CaSc7In8Te16 (C2/m) by r2SCAN+rVV10 -> net spin moment 0.00 Bohr magnetons per atom
V3Fe5B2 (P4/mbm) by r²SCAN -> EFG Vzz (B) -0.31 ×10²¹ V/m², B-site field-gradient asymmetry parameter 0.13, magnitude of CQ(B) 0.305 MHz, frequency of the uppermost B NQR line 0.153 MHz
Cu2GaAlTe4 (I-4) by r²SCAN -> calculated electronic band gap 0.97 eV; vs measured: Cu2GaAlTe4 (alloy, I-42d): band gap = 1.65 eV (film, optical absorption)
W(110) on LiNbO3(11−20) (lithium niobate structure) by r2SCAN+rVV10 with HSE06 band edges -> electron barrier height 0.88 eV
ScTiSbO6 (P-31c), Al on Ti's site by HSE (remark: further charges may be stable) -> (0/-) CTL above the VBM 0.85 eV, (0/-) CTL below the CBM 3.59 eV
Li2MgBr4 (Cmmm) by HSE -> first-shell Br bond distance (max.) 2.763 angstrom
Li2CeMgSe4 (P2/m) by r2SCAN with spin–orbit coupling -> valence-band spin splitting 0.00 meV, coefficient α of the SOC-induced valence-band spin splitting 0.00 eV Å, SOC-induced conduction-band spin splitting 0.00 meV, spin-splitting parameter α of the conduction band 0.00 eV Å
Al3O3N (Pnma) by HSE -> calculated electronic band gap 5.89 eV
NaGdPd2F8 (I422) by r²SCAN -> hull distance 27 meV per atom, cohesive energy of the solid 4.35 eV/atom, D_calc 5.60 g/cm3
La8Co2Rh3 (C2/m) by r²SCAN -> orbital-resolved DOS at EF for La 5d (eV⁻¹ per La atom) 0.56, orbital-resolved DOS at EF for La 4f (eV⁻¹ per La atom) 0.054, orbital-resolved DOS at EF for Co 3d (eV⁻¹ per Co atom) 0.23, orbital-resolved DOS at EF for Rh 4d (eV⁻¹ per Rh atom) 0.11
K4Ce3TiS8 (R-3m) by r2SCAN+rVV10 -> hull distance 55 meV per atom, cohesive energy of the solid 4.85 eV/atom, D_calc 3.48 g/cm3
Sr1.333Ba0.667Ti6O13 (C2/m), randomly mixed alloy by r2SCAN+U -> alloy mixing energy E_mix 0.6 meV per atom, regular solution parameter Ω 0.028 eV per shared site, net magnetic spin moment μ_spin 0.00 Bohr magnetons per atom, D_calc 4.44 g/cm3, unit-cell volume increase over the Vegard value 0.0 %